Simulation summary

crystal, space group, case, theory, remark, result, observed
Al5P4Sb, No. 160, -, PET-MAD-S 1.6 (machine-learned potential), -, bulk modulus B_0 73 GPa, -
ramsdellite TiO2, No. 62, without spin polarization, r2SCAN+U, -, calculated min. direct gap 3.14 eV, "TiO2 (anatase, I41/amd): smallest direct gap 3.98 eV (experiment quoted from earlier work)"
intermetallic Hf2FeAu, No. 123, -, r2SCAN meta-GGA, -, Re(ε) at 633 nm 0.59; imaginary permittivity ε″ at 633 nm 13, -
intermetallic LiPd6In8, No. 221, (3 2 1) surface plane, r2SCAN meta-GGA, -, surface energy 0.89 J m-2, -
intermetallic Ni4Pt3, No. 146, -, r2SCAN meta-GGA, -, intraband plasma frequency 5.07 eV; r.m.s. Fermi speed 3.32 ×10⁵ m/s; resistivity–mean free path product (ρλ) 8.15 ×10⁻¹⁶ Ω m²; plasma frequency along the direction where it is lowest 4.96 eV; highest plasma frequency ω_p in any direction 5.13 eV; resistivity scaling figure of merit ρλ for the best axis 7.85 ×10⁻¹⁶ Ω m², -
Al4CO4, No. 36, "Ge_C defect, substitution level 1/6", DFT-LDA, doubtful: it includes the strain energy of another functional's geometry, substitutional energy 2.58 eV, -
Sr2PtAu, Amm2, -, r2SCAN meta-GGA, -, elastic constant C11 77.1 GPa; elastic constant C12 38.9 GPa; elastic constant C13 42.1 GPa; elastic constant C22 70.5 GPa; elastic constant C23 30.9 GPa; elastic constant C33 84.7 GPa, -
La2Sc4Ge3O2, No. 139, -, r2SCAN meta-GGA, -, elastic constant C11 183 GPa; elastic constant C12 80.9 GPa; elastic constant C13 36.7 GPa; elastic constant C33 149 GPa; elastic constant C44 50.1 GPa; elastic constant C66 96.8 GPa, -
Zr5In3, Fmmm, -, r2SCAN meta-GGA, -, N(E_F) 0.81 per eV per atom, -
triclinic K2Mo4O13, -, -, r2SCAN shifted to the HSE06 gap, -, threshold energy for direct absorption of 1 per micrometer 4.62 eV; calculated energy difference ΔE (absorption onset minus band gap) 0.05 eV; threshold energy for direct absorption of 10 per micrometer 4.91 eV; direct-transition absorption coefficient α(589 nm) 0.00 per μm; theoretical maximum power conversion efficiency of a 0.5 μm thick solar cell from direct absorption 0.0 %, -
CsRbMg3SiAs4, P2, -, revTPSS, -, calculated E_g^dir 1.402 eV, -
orthorhombic CaZrO3, No. 62, 12 GPa, evGW0@r2SCAN, -, calculated E_g^dir 6.234 eV, -
Zn2Ge2AsP3, No. 5, "As_P defect, growth environment most conducive to this defect, lattice site 4c (0.25, 0.26, 0.74)", r2SCAN with HSE06 band edges, -, formation energy with the Fermi level at midgap 0.04 eV, -
intermetallic KAu5, No. 191, -, r2SCAN meta-GGA, -, average volume per atom 21.4 Å³/atom, volume 20.75 Å³/atom (diffraction)
ZnAl2O4 spinel, No. 227, "Al_Zn + Zn_Al antisite pair, charge: 0", r2SCAN meta-GGA, -, site-exchange energy for two neighboring atoms 1.03 eV, -
Pb4GeSn3, No. 38, -, PET-MAD-S 1.6 (machine-learned potential), without LO-TO splitting, maximum zone-center phonon frequency (no LO-TO splitting) 200 cm⁻¹, -
intermetallic La2MgZn3Al4, No. 115, -, r2SCAN meta-GGA, -, average volume per atom 20.8 Å³/atom, -
strontium yttrium sulfide (SrY5S6), No. 12, -, r2SCAN meta-GGA, -, elastic constant C46 31.0 GPa, -
lithium copper manganese oxide (LiCuMn2O6), No. 8, -, r2SCAN+U, -, b-axis hole effective mass 3.3 mₑ; hole band mass in a direction inclined at 3° to [001] 4.2 mₑ; hole mass 3° off the bc-plane normal 25 mₑ, -
cabriite (Pd2CuSn), -, "neutral Sn_Cu defect (next to 2 Cu, 6 Pd and 4 Sn), 32-atom supercell", HSE06 hybrid DFT, -, DOS within ~0.4 eV of E_F 0.372 states/eV per atom, -
intermetallic Y2Pt5Ga4, No. 69, -, r2SCAN meta-GGA, -, elastic constant C44 45.6 GPa; elastic constant C55 43.7 GPa; elastic constant C66 46.2 GPa, -
erbium palladium antimonide (ErPdSb), No. 216, -, RPBE, -, isotropic shear modulus 41.7 GPa; Young's modulus (isotropic average) 107 GPa; orientation-averaged Poisson's ratio 0.286; elastic modulus C11 131 GPa; elastic modulus C12 59.5 GPa; elastic modulus C13 59.5 GPa, "Young's modulus 123 GPa (half-Heusler, polycrystal, PEM)"
titanium indium carbide (Ti2InC), No. 194, -, r2SCAN + SOC, "The undoped crystal's own electrons and holes change the coefficient by 10 μV/K or more up to 10²¹ per cm³ at 300 K, up to 10²¹ at 600 K and up to 10²¹ at 900 K, and the second set's often at heavier doping and lower temperature too. Those values hang on the overlap, and on giving electrons and holes the same relaxation time. r2SCAN can close a real gap. HSE06 gives these bands no gap", undoped a-axis Seebeck coefficient at 300 K 8 μV/K; undoped a-axis Seebeck coefficient at 600 K 16 μV/K; undoped a-axis Seebeck coefficient at 900 K 23 μV/K; Seebeck tensor component S_cc at 600 K without doping -15 μV/K; Seebeck tensor component S_cc at 900 K without doping -23 μV/K, -
Sr2VO4F, Pbca, -, r2SCAN meta-GGA, -, net magnetic moment μ 0.00 μB per atom, -
titanium iron iridium germanide (TiFeIrGe), No. 216, -, r2SCAN meta-GGA, -, formation energy from the elements -0.51 eV/atom, -
cobalt silicide (Co3Si), No. 194, -, r2SCAN meta-GGA, -, paramagnetic Curie temperature θ_p 958 K, -
rubidium manganese uranium selenide (Rb2MnU2Se6), No. 12, -, r2SCAN+rVV10, -, mean energy of the filled uranium 5f states measured from the Fermi level -1.06 eV; Se 4p orbital occupancy per atom 4.7; mean energy of the filled selenium 4p states measured from the Fermi level -2.87 eV, -
hafnium zirconium nitride (HfZrN2), No. 194, spin-orbit: if heavy, "the bands' velocities (r2SCAN, with PBEsol's spin-orbit correction)", -, "unscreened plasma frequency (r2SCAN, spin-orbit corrected where applicable) 1.67 eV", -
cesium samarium actinium telluride (Cs3Sm2AcTe6), No. 12, -, r2SCAN+rVV10, -, electron DOS mass m_de 1.2 mₑ; conduction-band effective DOS at 300 K 3.2e+19 per cm³; ΔE to next CB 0.27 eV; effective hole mass 0.68 mₑ; density-of-states mass m_d* for holes 1.2 mₑ; valence-band effective DOS at 300 K 3.4e+19 per cm³, -
Sm3CBr5, No. 2, -, HSE06 hybrid DFT, 4f levels left out, calculated min. direct gap 0.93 eV, -
intermetallic TaFeIrPt, No. 47, -, r2SCAN meta-GGA, -, log-log slope of magnetic moment versus volume 1.31; bulk modulus 260 GPa, -
lithium silver copper chloride (LiAgCuCl4), No. 74, -, r2SCAN+U, -, Li-site V_zz -0.049 ×10²¹ V/m²; Li-site field-gradient asymmetry parameter 0.00; abs(C_Q) for Li 0.047 MHz; position of the highest-frequency peak in the lithium NQR spectrum 0.024 MHz; Ag-site V_zz -2.29 ×10²¹ V/m²; Ag-site field-gradient asymmetry parameter 0.28, -